Zr3Pt2PdZn3 (P-62m, no. 189) by r2SCAN => density of states within about 0.2 eV of the Fermi energy 0.597 states/eV per atom
TmNi2B2C (I4/mmm, no. 139) by r2SCAN => incompressibility 202 GPa
BeF2 (C2/c) by r2SCAN0 => total magnetic moment per atom 0.00 μB/atom
CoGaAs (R-3m, no. 166) by PBEsol => total magnetic moment per atom 0.00 μB/atom
CoRh2InB (P4/mmm, no. 123) by r2SCAN => electric field gradient Vzz at Co -9.65 ×10²¹ V/m², Co-site field-gradient asymmetry parameter 0.08, magnitude of e²qQ/h at the Co site 98.0 MHz, frequency of the uppermost Co NQR line 21.0 MHz, electric field gradient Vzz at Rh -4.69 ×10²¹ V/m², Rh-site field-gradient asymmetry parameter 0.10
Y3.833Sc2.167WO12 (R-3, no. 148), random alloy by HSE06 => computed band gap with SOC 4.58 eV
wurtzite ZnSe (P63mc, no. 186), -1.5% uniaxial strain along [1-100] by HISS => cell volume per atom 22.6 Å³ per atom [experiment: unstrained ZnSe (P63mc): volume 22.39 Å³/atom (diffraction)]
Mn2FeIr2CoAl2 (P-4m2, no. 115) by PBEsol => density of states within about 0.2 eV of the Fermi energy 0.712 states/eV per atom, spin polarization P close to the Fermi level 95.49 %, VRH shear modulus G 98.62 GPa, isotropic Young's modulus in the Voigt–Reuss–Hill (VRH) scheme 258.7 GPa, c11 403.7 GPa, c12 86.39 GPa